Calculated properties

crystal  space group  case  experiment  theory  remark  result
B6C  R-3m  -  -  r2SCAN + spin-orbit coupling  The undoped crystal's own electrons and holes change the coefficient by 10 μV/K or more up to 10²¹ per cm³ at 300 K, up to 10²¹ at 600 K and up to 10²¹ at 900 K, and the second set's often at heavier doping and lower temperature too. Those values hang on the overlap, and on giving electrons and holes the same relaxation time. r2SCAN can close a real gap  undoped electrical conductivity over relaxation time at 300 K 42 ×10¹⁸ per Ω m s; undoped electrical conductivity over relaxation time at 600 K 48 ×10¹⁸ per Ω m s; undoped electrical conductivity over relaxation time at 900 K 54 ×10¹⁸ per Ω m s
Ni8LaCaB2  P6/mmm, #191  -  -  r2SCAN meta-GGA  -  magnitude of C_Q(La) 41.4 MHz; frequency of the uppermost La NQR line 8.87 MHz; V_zz(B) -0.49 ×10²¹ V/m²; B quadrupolar asymmetry parameter η_Q 0.00; magnitude of C_Q(B) 0.476 MHz; frequency of the uppermost B NQR line 0.238 MHz
Y5Si3C  P63/mcm  -  -  r2SCAN, for the best-conducting or the mean polarisation  above a zero of ε1 at 0.74 eV that is too damped to count  first plasmon energy E_p (best-conducting or mean polarisation) 14.55 eV
Cd2CsF6  P-31m, #162  -  -  r2SCAN meta-GGA  -  reflectivity at 450 nm 0.0 %; reflectivity at 550 nm 27 %; reflectivity at 633 nm 33 %; reflectivity at 650 nm 35 %
MnFe2CoNi2  P4/mmm  (110) surface, 3.4 Å film  -  PBEsol+DMFT  -  long-time d-shell moment in the paramagnet (maximum over sites) 3.856 μB; max. d-shell μ_inst 3.943 μB
Sc4RuGa12  Im-3m  -  -  r2SCAN meta-GGA  -  C11 165 GPa; C12 62.7 GPa; C44 35.5 GPa
hexagonal SnMn3  -  -  volume = 15.77 Å³/atom (diffraction)  r2SCAN meta-GGA  -  mean atomic volume 16.5 Å³/atom
Ir2RuYB  P4/mmm, #123  -  -  r2SCAN meta-GGA  -  400–700 nm absorption cross section per volume of a sphere in water in the small-particle limit 8.3 μm²/μm³; 700–1350 nm absorption cross section per volume of a sphere in water in the small-particle limit 6.5 μm²/μm³